Task: estimate the PBEsol result for CuSe2 (Pnnm).
Answer: average volume per atom 18.9 Å3/atom
In experiments on CuSe2 (Pnnm), the volume is 19.43 Å³/atom (diffraction).

Q: What does r2SCAN give for Nb5Ga13 (Cmmm)?
A: The bulk elastic modulus is 138 GPa.

Q: What does PBE give for an ultrathin sheet of InSbSTe<sub>2</sub> (lattice parameters set to BiSbSTe<sub>2</sub> values)?
A: The lowest zone-center optical phonon frequency (negative if imaginary) is 22.69 cm^-1.

Q: What does r2SCAN give for LuIr<sub>3</sub>B (Pm-3m)?
A: The calculated density is 17.46 g/cm^3, the E<sub>compound</sub> − E<sub>competing</sub> phases is 29 meV per atom and the density of states at the Fermi level is 0.45 per eV per atom.

Q: What does PBE give for AlBP2 (R3m)?
A: The average volume per atom is 16.2 Å3/atom.

Task: estimate the SCAN result for RuNiSi<sub>2</sub> (P4/mmm).
Answer: formation enthalpy -0.52 eV per atom

Task: estimate the r2SCAN result for Y<sub>3</sub>AlS<sub>6</sub> (R3).
Answer: formation enthalpy -2.04 eV per atom

Q: What does HSE06 give for NbI<sub>3</sub>Br (C2/m)?
A: The calculated direct band gap is 1.41 eV.

Q: What does r2SCAN give for sinoite (Si<sub>2</sub>ON<sub>2</sub>)?
A: The bulk elastic modulus is 136 GPa.

Q: What does PBEsol give for K2Al2Sb2O7 (R-3m)?
A: The magnetic moment is 0.00 μB/atom.

Task: estimate the PBE+D3(BJ) result for ZrSn3S4Se4 (P3m1) (+2.4% biaxial strain in the (0001) plane).
Answer: hole effective mass (harmonic mean over directions) 0.282 m_0, E<sub>strain</sub> 10.57 meV per atom and average of the two in-plane principal stresses (tension taken as positive) 2.974 GPa

Q: What does optB88-vdW give for HfSiC<sub>2</sub> (P3m1)?
A: The formation enthalpy is -0.18 eV per atom.

Task: estimate the PBE result for the Pd epilayer grown at 0.001 monolayers/s on a −2%-strained Pd(100) substrate held at 358 K.
Answer: terrace migration energy E<sub>m</sub> 0.703 eV

Q: What does r2SCAN+rVV10 give for Sr<sub>2</sub>PI<sub>2</sub> (C2/m)?
A: The calculated density is 4.29 g/cm^3, the E<sub>compound</sub> − E<sub>competing</sub> phases is 40 meV per atom and the cohesive energy is 3.73 eV per atom.

Q: What does SCAN give for neutral tungsten on the silicon site (site 3 of 4) in ordered W<sub>0.75</sub>Mo<sub>0.25</sub>Si<sub>2</sub> (P2/m) (supercell size: 24 atoms)?
A: The DOS within ~0.4 eV of E<sub>F</sub> is 0.317 states/eV per atom.

Q: What does r2SCAN give for Eu<sub>3</sub>Ga<sub>2</sub>P<sub>4</sub> (C2/c)?
A: The calculated density is 5.64 g/cm^3, the E<sub>compound</sub> − E<sub>competing</sub> phases is 5 meV per atom, the cohesive energy is 3.93 eV per atom and the density of states at the Fermi level is 0.06 per eV per atom.

Task: estimate the LDA result for Li2ZrN2 (P-3m1) (-0.8% biaxial strain in the (0001) plane).
Answer: calculated band-gap energy 1.62 eV

Task: estimate the r2SCAN result for SrCeSc2O6 (Pmc21).
Answer: calculated density 5.31 g/cm^3, E<sub>compound</sub> − E<sub>competing</sub> phases 32 meV per atom and cohesive energy 6.72 eV per atom

Task: estimate the r2SCAN+rVV10 result for KC<sub>6</sub>F (P-6m2).
Answer: magnetic moment 0.00 μB/atom

Q: What does r2SCAN with spin-orbit coupling give for Pb<sub>3</sub>TiO<sub>6</sub> (P4bm)?
A: The r2SCAN spin splitting at the valence band maximum is 6 meV, the CBM spin splitting (r2SCAN) is 0.000 meV, the r2SCAN Rashba coefficient α<sub>R</sub> at the CBM is 0.00 eV Å and the r2SCAN VBM valley splitting is 0.000 meV.

Task: estimate the r2SCAN with spin-orbit coupling result for HfTi<sub>2</sub>S<sub>6</sub> (C2/m).
Answer: r2SCAN spin splitting at the valence band maximum 0.000 meV, Rashba spin-orbit coupling strength at the top of the valence band in r2SCAN 0.00 eV Å, CBM spin splitting (r2SCAN) 0.000 meV, r2SCAN Rashba coefficient α<sub>R</sub> at the CBM 0.00 eV Å and r2SCAN VBM valley splitting 0.000 meV

Task: estimate the r2SCAN+U result for K3CoF6 (I4/m).
Answer: average volume per atom 16.2 Å3/atom

Q: What does LDA give for CdZnTe2 (P-4m2)?
A: The lowest zone-center optical phonon frequency (negative if imaginary) is 44.35 cm^-1.

Task: estimate the r2SCAN+rVV10 result for rhombohedral Bi<sub>2</sub>Se<sub>3</sub> (R-3m).
Answer: calculated ΔE (lowest direct gap − fundamental gap, free-standing 1L) 0.35 eV, monolayer ionization potential 6.20 eV, vacuum potential step across an isolated monolayer 0.00 eV, calculated bulk-to-monolayer band-gap widening 0.59 eV and total magnetic moment per area of an isolated single layer 0 μB per nm²